Calculated properties

## Ta5WTe4 in C2/m, no spin
r2SCAN+rVV10 results
density: 11.89 g/cm³
cohesive energy: 6.27 eV/atom
states at Fermi level: 0.427 per eV per atom

## Na2TaWO6 in P4/mmm
r2SCAN+rVV10 results
density: 7.07 g/cm³
energy above competing phases: 32 meV/atom
cohesive energy: 6.21 eV/atom
states at Fermi level: 0.15 per eV per atom

## Cr3ZnSb3Te in P3m1
r2SCAN results
density: 6.42 g/cm³
cohesive energy: 2.89 eV/atom
states at Fermi level: 0.30 per eV per atom

## ScVRe in Imma
r2SCAN results
density: 9.26 g/cm³
energy above competing phases: 73 meV/atom
cohesive energy: 5.63 eV/atom
states at Fermi level: 1.44 per eV per atom

## TiFe3P in P4/nmm
r2SCAN+rVV10 results
density: 6.53 g/cm³
energy above competing phases: 44 meV/atom
cohesive energy: 5.21 eV/atom
states at Fermi level: 0.57 per eV per atom

## Cs2SnBi2 in Ibam
r2SCAN results
density: 5.26 g/cm³
energy above competing phases: -9 meV/atom
cohesive energy: 2.28 eV/atom

## AuCd-type MoPt
PBEsol results
density: 16.24 g/cm³
mean distance to the nearest neighbour: 2.718 Å
lattice constant a: 4.456 Å
lattice constant b: 2.718 Å
lattice constant c: 4.913 Å
mean distance from the Pt site to its 12 nearest neighbours: 2.762 Å
measured: a = 4.475, b = 2.729, c = 4.914 Å (on the paper's own axes); MoPt (phase not stated): density 15.7 g/cm³ (approximate)

## Cr3ReO6F2 in Cmmm
r2SCAN results
density: 6.35 g/cm³
energy above competing phases: 48 meV/atom
cohesive energy: 5.39 eV/atom

## Cs2UO4 in I4/mmm
r2SCAN+rVV10 results
density: 6.65 g/cm³
energy above competing phases: -110 meV/atom
cohesive energy: 5.59 eV/atom
measured: density 6.6 g/cm³ (tetragonal, 298 K)

## ScPt in Pnma
r2SCAN results
density: 10.77 g/cm³
cohesive energy: 6.16 eV/atom
states at Fermi level: 0.56 per eV per atom

## CsLiMnO3 in Pmma
r2SCAN+U results
density: 4.55 g/cm³

## CsLiTe in Pmma
r2SCAN+rVV10 results
density: 3.67 g/cm³
cohesive energy: 2.70 eV/atom

## Bi2ONF in Pnma
r2SCAN+D4 results
density: 9.05 g/cm³
energy above competing phases: 231 meV/atom

## L10 MnGa in P4/mmm
r2SCAN results
density: 7.33 g/cm³
cohesive energy: 3.27 eV/atom
states at Fermi level: 0.331 per eV per atom

## NpGa2 in I41/amd
r2SCAN results
density: 9.55 g/cm³
energy above competing phases: 8 meV/atom
cohesive energy: 3.89 eV/atom
states at Fermi level: 0.57 per eV per atom

## CaCd(SeO3)2 in R-3
r2SCAN results
density: 4.74 g/cm³
cohesive energy: 3.97 eV/atom